Computed values

rock salt ZrN in Fm-3m; r²SCAN; intrinsic resistivity at 300 K 14.6 uOhm cm; vs expt.: resistivity = 13.6 μΩ cm (NaCl type, 298 K)
rock-salt HfN in Fm-3m; GGA-PBEsol; intrinsic resistivity at 300 K 11.2 uOhm cm; vs expt.: resistivity = 32 μΩ cm (NaCl type)
BaPdSi in P2_13; r²SCAN; intrinsic resistivity at 300 K 38.9 uOhm cm
Zr2Ni in I4/mcm, uniaxial strain ε = +1.2% along [100]; GGA-PBEsol; intrinsic resistivity at 300 K 69.1 uOhm cm
Hf2RuC in P6_3/mmc, cell parameters taken from Ti2RuC; GGA-PBEsol; intrinsic resistivity at 300 K 16.2 uOhm cm
LaPt5 in P6/mmm; GGA-PBEsol; intrinsic resistivity at 300 K 21.7 uOhm cm
TaNbN in P4/nmm; r²SCAN; intrinsic resistivity at 300 K 23.7 uOhm cm
TiNbB in P3m1, cell parameters taken from TiNbC; r²SCAN; intrinsic resistivity at 300 K 33.3 uOhm cm
PtAu in P4/mmm; GGA-PBEsol; intrinsic resistivity at 300 K 5.4 uOhm cm; vs expt.: Au0.5Pt0.5 (alloy): resistivity = 43.5 μΩ cm (quenched single-phase solid solution, approximate maximum near 50% Au)
face-centered cubic Pd, -3% (001) biaxial strain; GGA-PBEsol; intrinsic resistivity at 300 K 8.0 uOhm cm; vs expt.: unstrained Pd (Fm-3m): resistivity = 10.54 μΩ cm (293 K)
ordered Nb0.5Ta0.5Mo in Fm-3m; GGA-PBEsol; intrinsic resistivity at 300 K 4.2 uOhm cm
ZrMoC in I4_1md; GGA-PBEsol; intrinsic resistivity at 300 K 86.9 uOhm cm
Zr2Si3Te in Cmcm; r²SCAN; intrinsic resistivity at 300 K 33.7 uOhm cm
CaZn2 in Imma; r²SCAN; intrinsic resistivity at 300 K 21.2 uOhm cm
B11 TiAu; GGA-PBEsol; intrinsic resistivity at 300 K 15.5 uOhm cm
body-centered cubic Mo, -0.8% (001) biaxial strain; r²SCAN; intrinsic resistivity at 300 K 5.2 uOhm cm; vs expt.: unstrained Mo (bcc, Im-3m): resistivity = 5 μΩ cm (298 K)
hexagonal close-packed Sr; r²SCAN; intrinsic resistivity at 300 K 11.6 uOhm cm; vs expt.: Sr (Fm-3m): resistivity = 13.4 μΩ cm (298 K)
fluorite-type AuIn2, -1% (001) biaxial strain; r²SCAN; intrinsic resistivity at 300 K 7.5 uOhm cm; vs expt.: unstrained AuIn2 (Fm-3m): resistivity = 8 μΩ cm (295 K, quoted from Jan et al.)
PtAuPbBi in P3m1; r²SCAN; intrinsic resistivity at 300 K 16.9 uOhm cm
LaMg2Ga2 in I4/mmm; r²SCAN; intrinsic resistivity at 300 K 23.0 uOhm cm
ZrWAlC in P-6m2; GGA-PBEsol; intrinsic resistivity at 300 K 66.7 uOhm cm
L12 ScAl3 in Pm-3m; GGA-PBEsol; intrinsic resistivity at 300 K 6.4 uOhm cm
Al2SbP in R-3m; r²SCAN; intrinsic resistivity at 300 K 20.3 uOhm cm
CaNiAl4 in Cmcm; r²SCAN; intrinsic resistivity at 300 K 12.8 uOhm cm
AuAl2 in Fm-3m, cell parameters taken from AuIn2; GGA-PBEsol; intrinsic resistivity at 300 K 16.1 uOhm cm; vs expt.: unstrained AuAl2 (face-centred cubic, Fm-3m): resistivity = 7.9 μΩ cm
B2 TiOs in Pm-3m; r²SCAN; intrinsic resistivity at 300 K 4.2 uOhm cm
ZrW2 in Fd-3m; GGA-PBEsol; intrinsic resistivity at 300 K 11.5 uOhm cm
ε-TiH2 in I4/mmm; GGA-PBEsol; intrinsic resistivity at 300 K 23.5 uOhm cm; vs expt.: TiH2 (Fm-3m): resistivity = 71 μΩ cm (polycrystal, 298 K, AC impedance at 10 Hz)
BaIn2 in Imma; r²SCAN; intrinsic resistivity at 300 K 44.4 uOhm cm
LaNi2P2 in I4/mmm, cell parameters taken from CaNi2P2; GGA-PBEsol; intrinsic resistivity at 300 K 16.8 uOhm cm; vs expt.: unstrained LaNi2P2 (I4/mmm): resistivity = 152 μΩ cm (polycrystal, 300 K, four-probe ac)
antiperovskite Sc3InN in Pm-3m; GGA-PBEsol; intrinsic resistivity at 300 K 19.2 uOhm cm
NbW2CN2 in P-6m2; r²SCAN; intrinsic resistivity at 300 K 17.4 uOhm cm